Simulation summary

r2SCAN meta-GGA gives BiSbTeO6 (P-31c) a m_n* parallel to the (001) plane of 0.42 m0 and an electron m* (∥ c) of 0.88 m0.
HSE06 hybrid DFT gives YFeCd5 (P4/mmm) (remark: not the ground state) an E_form of -0.06 eV/atom.
r²SCAN shifted to the HSE06 gap predicts that Ag3InF8 (P1) has a theoretical onset energy in excess of the band gap E_g of 0.05 eV, an energy at which direct absorption first reaches 10 per micrometre of 0.95 eV and an ideal solar cell efficiency for a 0.5 μm thick absorber with direct absorption only of 26.9 %.
r2SCAN meta-GGA predicts that CsClO3 (R3m) has a max. EO coefficient r_ij of 2.66 pm/V, a maximum electro-optic figure of merit n³r of 10.4 pm/V and a largest n³r divided by the dielectric constant along the field of 1.93 pm/V.
r2SCAN meta-GGA gives Hf2Co3Al (P63/mmc) a maximum ρλ over the transport axes of 19.3 ×10⁻¹⁶ Ω m².
TASK gives Ca2V2O7 (C2/m) a theoretical band-gap energy of 3.96 eV. Experimentally, Ca2V2O7 (P-1) has a band gap of 2.67 eV (powder, UV-visible absorption edge).
r2SCAN meta-GGA predicts that Sr3Pt2P4 (C2/m) has a bulk elastic modulus of 84 GPa.
r²SCAN + SOC predicts that valence-band holes in δ-K3AlF6 (remark: The holes are so heavy that they may hop rather than move in bands, which the calculation assumes) has a maximum power factor per unit relaxation time (PF/τ) at 300 K of 18 ×10¹⁰ W/(m K² s), a maximum power factor per unit relaxation time (PF/τ) at 600 K of 17 ×10¹⁰ W/(m K² s) and a maximum power factor per unit relaxation time (PF/τ) at 900 K of 14 ×10¹⁰ W/(m K² s).